Simulation summary

At the DFT (r2SCAN) level, Ba₃TaP₃O (Pnma, No. 62) shows a r2SCAN gap without SOC of 1.41 eV.

According to DFT (r2SCAN), C₁₃H₂₂O₂ (P2₁, No. 4) has a r2SCAN gap without SOC of 5.03 eV.

According to DFT (r2SCAN), Lu4Zr3O12 (P1) has a r2SCAN gap without SOC of 4.68 eV.

At the DFT (r2SCAN) level, Cs₂HgTiS₄ (Fddd, No. 70) shows a r2SCAN gap without SOC of 2.79 eV.

According to DFT (r2SCAN), LaIrSe₃ (Pnma, No. 62) has a r2SCAN gap without SOC of 0.74 eV.

According to DFT (r2SCAN), C₇H₁₂N₄O₅ (P2₁, No. 4) has a r2SCAN gap without SOC of 4.14 eV.

According to DFT (r2SCAN), Sr₅Nb₄O₁₅ (P3̄c1, No. 165) has a r2SCAN gap without SOC of 3.42 eV. In experiments on it, the band gap is 4.04 eV (powder, diffuse reflectance onset).

At the DFT (r2SCAN) level, La2NHTe (I-4m2) shows a r2SCAN gap without SOC of 1.07 eV.